crystal & symmetry & case & experimental value & method & remark & result \\
\hline
Sm3Au3Bi4 & I-43d & Zr on Sm's site, in the growth that favours it most & - & r2SCAN+rVV10 with HSE06 band edges & - & formation energy with Fermi level at valence band top (charge +1) 0.32 eV; formation energy with Fermi level at valence band top (charge 0) 1.09 eV \\
Y3Ni4Ge2Si2 & Immm & - & - & DFT (r2SCAN) & - & mean Bader charge (Y) 1.65 e; mean Bader charge (Ni) -0.46 e; mean Bader charge (Ge) -1.21 e; mean Bader charge (Si) -0.36 e \\
AgGaTe2 & R3m & - & AgGaTe2 (I-42d): band gap 1.32 eV & r2SCAN+rVV10 & - & calculated band gap 0.00 eV \\
Th2SbN2 & #139 & - & - & DFT (r2SCAN) & - & calculated band gap 0.00 eV \\
KNdTe2 (potassium neodymium telluride) & #166 & - & - & r2SCAN+SOC & - & undoped carriers of each sign (600 K) 3.4e+14 per cm³; undoped carriers of each sign (900 K) 4e+16 per cm³ \\
KSbBrF3 & #2 & - & - & DFT (r2SCAN) & - & mean electron effective mass 0.90 electron masses \\
V-Mo-Mn compound V4MoMn5 & #123 & - & - & DFT (r2SCAN) & metallic, and in good metals electrons carry most of the heat & bulk over shear modulus 1.34; longitudinal sound speed 5.21 km/s; transverse sound speed 3.19 km/s; mean sound speed 3.52 km/s; Debye temperature 442 K; minimum lattice thermal conductivity 1.1 W/(m K) \\
Ta-Nb-Ni compound Ta2NbNi & #123 & - & - & MACE-MPA-0 (machine-learned potential) & without LO-TO splitting & highest zone-center phonon frequency 216 cm⁻¹ \\
CaCu2Ga & Pna21 & - & - & DFT (r2SCAN) & - & volume 17.2 Å³ per atom \\
Sc-Ni-Zn compound ScNi4Zn & #216 & - & - & WC & - & density of states within about 0.4 eV of the Fermi level 0.779 states/eV per atom \\
K2CuBr5 & I4mm & - & - & r2SCAN+rVV10 & - & field gradient Vzz (K) 0.164 ×10²¹ V/m²; field gradient's asymmetry (K) 0.73; quadrupole coupling size (K) 0.238 MHz; highest NQR line (K) 0.129 MHz; field gradient Vzz (Cu) -13.0 ×10²¹ V/m²; field gradient's asymmetry (Cu) 0.00 \\
Ba4In2Te2S5 & P4/mbm & - & - & r2SCAN+rVV10 & - & field gradient Vzz (In) 4.29 ×10²¹ V/m²; field gradient's asymmetry (In) 0.61; quadrupole coupling size (In) 80.0 MHz; highest NQR line (In) 12.9 MHz; field gradient Vzz (Te) -31.9 ×10²¹ V/m²; field gradient's asymmetry (Te) 0.19 \\
Mn-Pd-Pt compound MnPd2Pt9 & #123 & - & - & MACE-MPA-0 (machine-learned potential) & without LO-TO splitting & highest zone-center phonon frequency 197 cm⁻¹ \\
chalcopyrite SnBeAs2 & - & As_Sn defect & - & r2SCAN with HSE06 band edges & - & emission width at 300 K (electron capture at charge +1) 0.22 eV \\
ordered Rb0.5K0.5AgSe & #164 & - & - & DFT-PBEsol & - & formation energy -0.66 eV per atom \\
UMoO6 & P21/c & - & - & r2SCAN shifted to the HSE06 gap & - & refractive index at 589 nm (along b) 2.03; refractive index at 589 nm (at 42° from c) 2.04; refractive index at 589 nm (at 27° from a) 2.06 \\
delafossite copper gallium oxide & - & Ga 2p3/2 core level & - & hybrid DFT (HSE06) & - & binding energy from the valence band top 1113.62 eV \\
rubidium hydrogen sulfide & #63 & at 3 GPa, started as Cmcm & - & DFT-PBEsol & - & static dielectric constant 6.2 \\
NiTeO4 & #74 & at 300 K & - & r2SCAN+U & - & median free path (heat carriers) 55 nm; median speed (heat carriers) 3.2 km/s; median lifetime (heat carriers) 18 ps \\
SiGe (001)–Ag3In interface & - & - & - & DFT (r2SCAN) & - & interface energy 0.74 J/m² \\
anatase TiO2 & I41/amd & interstitial Pd & - & r2SCAN with HSE06 band edges & further charges may be stable & transition level above valence band (+4/+2) 1.39 eV; transition level below conduction band (+4/+2) 2.25 eV; transition level above valence band (+2/+1) 2.88 eV; transition level below conduction band (+2/+1) 0.75 eV; transition level above valence band (+1/0) 3.21 eV; transition level below conduction band (+1/0) 0.42 eV \\
Pt-Cu-Au compound PtCu8Au2 & #71 & - & - & DFT (r2SCAN) & - & permittivity at 633 nm (ε1) -10; permittivity at 633 nm (ε2) 14 \\
Co3Si (cobalt silicide) & #221 & +0.75% biaxial strain in the (111) plane & unstrained Co3Si (phase not stated): band gap 0 eV (metallic, no gap) & DFT (r2SCAN) & - & calculated band gap 0.00 eV \\
CaSnSe2 (calcium tin selenide) & #166 & - & - & hybrid DFT (HSE06) & - & calculated band gap 1.43 eV \\